Calculated properties

Experimentally, C4H10BrNO (P21/c) has a volume of 9.24 Å³/atom (173 K, diffraction). We ran r²SCAN+rVV10 on C4H10BrNO in P21/c, monoclinic and found that its cell volume per atom is 8.9 Å3/atom.
We ran DFT-r2SCAN on HfZr6Zn in Pm-3, cubic and found that its cell volume per atom is 21.9 Å3/atom.
When V5Al8 in Fmm2 is calculated with DFT-r2SCAN, the cell volume per atom is 15.1 Å3/atom.
When TiAg9 in C2/m, monoclinic is calculated with DFT-r2SCAN, the cell volume per atom is 17.2 Å3/atom.
When PbNiC2O6 in R-3m is calculated with DFT-HSE06, the cell volume per atom is 11.7 Å3/atom.
When Ba4As2HBr in R-3m (-1.5% biaxial strain in the (0001) plane) is calculated with DFT-HSE06, the cell volume per atom is 35.4 Å3/atom.
Experimentally, DyTiGe (P4/nmm) has a volume of 20.63 Å³/atom (diffraction). When DyTiGe in P4/nmm, tetragonal is calculated with DFT-r2SCAN, the cell volume per atom is 20.9 Å3/atom.
When Cu(HSeO3)2·2H2O in P21/c, monoclinic is calculated with r²SCAN+U+rVV10, the cell volume per atom is 10.0 Å3/atom.
We ran TM on Mg2Ir2LiZn3 in C222, orthorhombic and found that its cell volume per atom is 14.1 Å3/atom.
We ran DFT-r2SCAN on ordered Mg0.75Hg0.25Te in Cmmm, orthorhombic and found that its cell volume per atom is 27.2 Å3/atom.
When Hf4ZnGaN2 in P-6m2, hexagonal is calculated with DFT-HSE06, the cell volume per atom is 15.6 Å3/atom.
We ran DFT-r2SCAN on CaTi2O5 in C2, monoclinic and found that its cell volume per atom is 11.9 Å3/atom.
When Pd2Ag4Au5 in C2/m is calculated with DFT-r2SCAN, the cell volume per atom is 17.4 Å3/atom.
When YAgSe2 in R-3m, rhombohedral is calculated with r²SCAN+rVV10, the cell volume per atom is 30.0 Å3/atom.
We ran DFT-r2SCAN on RbPbPO4 in P21/m, monoclinic and found that its cell volume per atom is 18.2 Å3/atom.
When Ba2NiTe2F2 in P-4m2, tetragonal is calculated with DFT-r2SCAN, the cell volume per atom is 25.0 Å3/atom.
When VAu2 (Cmcm) is measured, the volume is 15.93 Å³/atom (diffraction). When VAu2 in Cmcm, orthorhombic is calculated with DFT-r2SCAN, the cell volume per atom is 16.8 Å3/atom.
When Y5P4Se in C2/m, monoclinic is calculated with DFT-r2SCAN, the cell volume per atom is 23.1 Å3/atom.
We ran r²SCAN+SOC on Cu3Sc in I4/mmm, tetragonal and found that its cell volume per atom is 13.9 Å3/atom.
We ran DFT (LDA) on Ca2Ag2Al in Immm, orthorhombic and found that its cell volume per atom is 22.5 Å3/atom.
We ran PET-MAD-S 1.6 (machine-learned potential) on La2SbTe in C2/m, monoclinic and found that its cell volume per atom is 34.5 Å3/atom.
We ran vdW-DF3-opt2 on SrNbNO2 in I4/mcm, tetragonal and found that its cell volume per atom is 13.0 Å3/atom.
When SnGe2 in Cmcm is calculated with DFT-r2SCAN, the cell volume per atom is 26.7 Å3/atom.
When K2CaPbBr6 in Fm-3m, cubic is calculated with SCAN, the cell volume per atom is 38.6 Å3/atom.
We ran DFT-r2SCAN on BaNiSi3 in I4mm and found that its cell volume per atom is 18.5 Å3/atom.
We ran DFT-HSE06 on Sr2CuO4 in I4/mmm (at 8 GPa) and found that its cell volume per atom is 12.2 Å3/atom.
When CrMnIrGe in F-43m is calculated with DFT-r2SCAN, the cell volume per atom is 13.7 Å3/atom.
We ran DFT-r2SCAN on LaPtCuGe2 in P4/nmm and found that its cell volume per atom is 18.9 Å3/atom.
When SrAg (Pnma) is measured, the volume is 31.64 Å³/atom (diffraction). We ran DFT-r2SCAN on SrAg in Pnma, orthorhombic and found that its cell volume per atom is 31.6 Å3/atom.
When KGaSe2 in I-42d, tetragonal is calculated with B1WC, the cell volume per atom is 28.1 Å3/atom.
When EuZn2Si2O7 in Cmcm, orthorhombic is calculated with DFT-r2SCAN, the cell volume per atom is 13.3 Å3/atom.
When BaZnH4 in I41/amd is calculated with DFT-r2SCAN, the cell volume per atom is 14.0 Å3/atom.